Formula & Symmetry & Theory & Remark & Result & measured \\
\hline
Rh₂H & P4̄m2, no. 115 & r²SCAN & - & highest magnetic moment on any atom 0.73 μB; magnetization 0.69 T; Fermi-level spin polarization magnitude 19 %; energy of the lowest non-ferromagnetic order relative to the ferromagnetic state 23 meV per magnetic atom & - \\
Mn₄CoNiPt₂ & P4/mmm, no. 123 & r²SCAN & - & highest magnetic moment on any atom 3.82 μB; magnetization 2.01 T; Fermi-level spin polarization magnitude 68 %; energy of the lowest non-ferromagnetic order relative to the ferromagnetic state 44 meV per magnetic atom & - \\
KMn2AuAs2 & I4mm & r2SCAN+rVV10 & - & highest magnetic moment on any atom 3.98 μB; magnetization 0.00 T; energy of the lowest non-ferromagnetic order relative to the ferromagnetic state -429 meV per magnetic atom & - \\
MnIrGa & P63/mmc & r²SCAN & - & highest magnetic moment on any atom 3.80 μB; magnetization 0.00 T; Fermi-level spin polarization magnitude 0.0 %; energy of the lowest non-ferromagnetic order relative to the ferromagnetic state -36 meV per magnetic atom & - \\
MoCl₄ & P2/m, no. 10 & r2SCAN+rVV10 & - & highest magnetic moment on any atom 1.37 μB; magnetization 0.19 T; Fermi-level spin polarization magnitude 100 %; energy of the lowest non-ferromagnetic order relative to the ferromagnetic state 9 meV per magnetic atom & - \\
Cu₃Mn₂O₃F₃ & P1, no. 1 & r²SCAN & - & highest magnetic moment on any atom 3.99 μB; magnetization 0.71 T; Fermi-level spin polarization magnitude 100 %; energy of the lowest non-ferromagnetic order relative to the ferromagnetic state 10 meV per magnetic atom & - \\
KMn4AsTe3 & I4mm & r2SCAN+rVV10 & - & highest magnetic moment on any atom 4.13 μB; magnetization 0.00 T; energy of the lowest non-ferromagnetic order relative to the ferromagnetic state -333 meV per magnetic atom & - \\
Sr₂CrO₃ & Immm, no. 71 & r2SCAN+U+rVV10 & - & highest magnetic moment on any atom 2.77 μB; magnetization 0.00 T; energy of the lowest non-ferromagnetic order relative to the ferromagnetic state -223 meV per magnetic atom & - \\
TiMnCoGe & P42/mmc & r²SCAN & - & highest magnetic moment on any atom 2.85 μB; magnetization 0.71 T; Fermi-level spin polarization magnitude 13 %; energy of the lowest non-ferromagnetic order relative to the ferromagnetic state 13 meV per magnetic atom & - \\
MnCoRhGe & F4̄3m, no. 216 & r²SCAN & - & highest magnetic moment on any atom 3.53 μB; magnetization 1.15 T; Fermi-level spin polarization magnitude 73 %; energy of the lowest non-ferromagnetic order relative to the ferromagnetic state 117 meV per magnetic atom & saturation moment per atom = 1.225 μB (LiMgPdSn-type (Y-type) cubic Heusler, 5 K, vibrating sample magnetometry up to 50 kOe) \\
Ag2RuNbO6 & C2 & HSE & - & highest magnetic moment on any atom 1.59 μB; magnetization 0.00 T; energy of the lowest non-ferromagnetic order relative to the ferromagnetic state -25 meV per magnetic atom & - \\
MgMn₆Sn₄As₂ & P6/mmm, no. 191 & r²SCAN & - & highest magnetic moment on any atom 3.85 μB; magnetization 0.00 T; Fermi-level spin polarization magnitude 0.0 %; energy of the lowest non-ferromagnetic order relative to the ferromagnetic state -63 meV per magnetic atom & - \\
Rb2KAgF6 & P21/c & r²SCAN & - & highest magnetic moment on any atom 0.96 μB; magnetization 0.00 T; energy of the lowest non-ferromagnetic order relative to the ferromagnetic state -1 meV per magnetic atom & - \\
Fe13Mo3O24 & P-3m1 & r2SCAN+U & the magnetic order is undecided & highest magnetic moment on any atom 3.91 μB & - \\
NiAuO₂ & P6₃/mmc, no. 194 & r2SCAN+rVV10 & - & highest magnetic moment on any atom 1.12 μB; magnetization 0.26 T; Fermi-level spin polarization magnitude 96 %; energy of the lowest non-ferromagnetic order relative to the ferromagnetic state 4.1 meV per magnetic atom & - \\
NiMoN2 & R3m & r²SCAN & - & highest magnetic moment on any atom 1.43 μB; magnetization 0.00 T; Fermi-level spin polarization magnitude 0.0 %; energy of the lowest non-ferromagnetic order relative to the ferromagnetic state -74 meV per magnetic atom & - \\